First-principles data

GaPOS3 [#1] | r2SCAN | elastic constant C24 0.2 GPa | elastic constant C25 -0.4 GPa | elastic constant C26 -2.7 GPa | elastic constant C34 -5.7 GPa | elastic constant C35 -4.5 GPa | elastic constant C36 2.6 GPa
BaMn8O16 [#13] | HSE06 | theoretical electronic band gap 1.62 eV
LaTaO4 [#14] | r2SCAN | E_hull 110 meV/atom | E_coh 7.29 eV/atom | calculated density 7.54 g/cm3 | formation energy with SOC -3.409 eV/atom
a-Sr20.4Si14.9Mg7.2O57.4 | a learned potential | mass density (ρ) 3.654 g/cm3 | atomic density 66.619 atoms/nm³ | mean coordination number (CN) of cations 5.453
UNiGa [#189], (11-21) facet, top layer Ga, then Ni and, on the other side, top layer 2 Ni, then 2 U | r2SCAN | surface energy averaged over both terminations 1.42 J m⁻² | mean direction-averaged surface stress (tensile positive) 1.5 N/m
orthorhombic SrHfO3(010) on top of cubic Ge(100) | r2SCAN+rVV10 (remark: this method missed its lab check) | valence band offset Ev(film) − Ev(substrate) -2.86 eV | conduction band offset Ec(film) − Ec(substrate) 1.44 eV; vs experimental value: the interface of SrHfO3 with Ge: valence band offset = 3.27 eV (Ge's edge is the higher)
SmNi2As2 [P4/nmm] | r2SCAN | resistivity at 300 K with current parallel to a 27 μΩ cm | ρc(300 K) 36 μΩ cm
Pt5SnSi [#123] | r2SCAN | formation enthalpy -0.57 eV/atom
WO2Cl2 [#26], vanadium-for-tungsten substitution | r2SCAN+rVV10 with HSE06 band edges (remark: further charges may be stable) | E(1+/1-) - E_VBM 1.30 eV | E_CBM - E(1+/1-) 1.90 eV
Zn2SnSiO6 [#146] | HISS | elastic Debye temperature θD 677.7 K
Ta5Mo [Cmmm] | r2SCAN | frequency of the lowest Γ-point optical mode (negative values denote imaginary frequencies) 92.19 1/cm
crystalline MoZrC2–HfO2 interface, with 4.5 O/nm² at the interface | r2SCAN with HSE06 band edges (remark: a learned potential made the glass; doubtful) | hole barrier height 3.988 eV
Ba(ClO3)2 [#43] | r2SCAN | lattice vibrational free energy at 50 K 72 meV/atom | lattice vibrational free energy at 100 K 69 meV/atom | lattice vibrational free energy at 200 K 53 meV/atom | lattice vibrational free energy at 298 K 29 meV/atom | lattice vibrational free energy at 600 K -76 meV/atom | lattice vibrational free energy at 1000 K -270 meV/atom
C4H26B14N4O26 [P-1] | r2SCAN+rVV10 | cell volume per atom 8.7 A^3/atom; vs experimental value: volume = 8.89 Å³/atom (293 K, diffraction)
double perovskite Ba2MnWO6 [Fm-3m] | r2SCAN+U | pressure dependence ∂νi/∂P of the highest-frequency vibration 5.4 cm-1/GPa | Grüneisen parameter γi of the highest-wavenumber mode 0.90 | minimum Grüneisen coefficient of vibrational modes with wavenumbers of at least 50 cm-1 0.25 | incompressibility 135 GPa
K(110) on top of NiSi(011) | r2SCAN+rVV10 | ideal work of separation 1.38 J m⁻² | Wad (capped at 2γ_metal) 0.26 J m⁻² | contact angle 0 ° | interfacial distance 1.96 angstrom
Li3NbO4 [#217], titanium-for-niobium substitution | r2SCAN with HSE06 band edges (remark: further charges may be stable) | PL FWHM (300 K, electron capture, initial charge 0) 0.68 eV
Fe3Pt13 [Amm2] | r2SCAN | mean net atomic charge of Fe from Bader analysis 0.90 e | mean net atomic charge of Pt from Bader analysis -0.21 e
Hg3Cd2S5 [R3m] | LAK (remark: doubtful: it includes the strain energy of another functional's geometry) | formation enthalpy -0.27 eV/atom
ordered Al0.75Ga0.25O [#5], +2% isotropic strain within the (001) plane | HSE06+BSE | lowest direct exciton binding energy 0.675 eV | photon energy of the first optically allowed exciton resonance 3.095 eV | absorption edge at α = 10 μm⁻¹ 2.929 eV | reflectance at 589 nm 15.64 % | optical constant n at 589 nm 2.309
GaVO4 [#13] | r2SCAN | cell volume per atom 9.6 A^3/atom
Sc2Pd2Ga [#15] | r2SCAN (remark: metallic, and in good metals electrons carry most of the heat) | Pugh's ratio B/G 4.21 | vl 4.65 km/s | shear wave velocity 1.98 km/s | average sound velocity 2.23 km/s | θ_Debye 255 K | κL,min 0.70 W/(m·K)
ZrVO4 [#13], (101) facet, against: CdTe | HSE06, as a correction to r2SCAN+rVV10 | surface ionisation energy calculated with HSE06 5.56 eV | surface HSE06 electron affinity 3.21 eV
BaC2 [#12] | PBEsol | static dielectric constant 10.6
Rb3Ba2RhO6 [#12] | r2SCAN | me* 3.60 m₀
LuPtSi [#62] | r2SCAN (remark: metallic, and in good metals electrons carry most of the heat) | Pugh's ratio B/G 2.12 | vl 4.46 km/s | shear wave velocity 2.40 km/s | average sound velocity 2.68 km/s | θ_Debye 306 K | κL,min 0.76 W/(m·K)
Zn3SeTe2 [#9] | r2SCAN | me* 0.11 m₀
Ga4P3N [#38] | Boltzmann equation in r2SCAN+rVV10 (remark: without scattering by electrons) | highest-to-lowest directional ratio of lattice thermal conductivity κl at 300 K obtained by solving the BTE with r2SCAN force constants 1.46 | smallest eigenvalue of the κL tensor at 300 K (r2SCAN-BTE) 17.61 W/(m·K) | average lattice thermal conductivity at 300 K (r2SCAN+rVV10) 21.3 W/(m·K)
CaB9N [#166] | r2SCAN | E_hull 0.0 meV/atom | E_coh 6.24 eV/atom | calculated density 2.77 g/cm3
SrCPH6I3 [#6] | r2SCAN | principal component of the electric field gradient at the phosphorus site 0.49 ×10²¹ V/m² | EFG asymmetry parameter η at the P site 0.05
Pb2HgO2Cl2 [#12], -1.2% isotropic strain within the (010) plane | DSH | theoretical electronic band gap 3.60 eV
rock-salt ScN [Fm-3m], electrons | r2SCAN with spin–orbit coupling (remark: The undoped crystal's own electrons and holes change the coefficient by 10 μV/K or more up to 10¹⁹ per cm³ at 600 K and up to 10¹⁹ at 900 K, and the second set's often at heavier doping and lower temperature too. Those values hang on the gap, and on giving electrons and holes the same relaxation time. r2SCAN usually makes a gap too narrow. HSE06 gives these bands a gap of 0.91 eV) | peak thermoelectric power factor per relaxation time at 300 K 10 ×10¹⁰ W/(m K² s) | peak thermoelectric power factor per relaxation time at 600 K 28 ×10¹⁰ W/(m K² s) | peak thermoelectric power factor per relaxation time at 900 K 49 ×10¹⁰ W/(m K² s)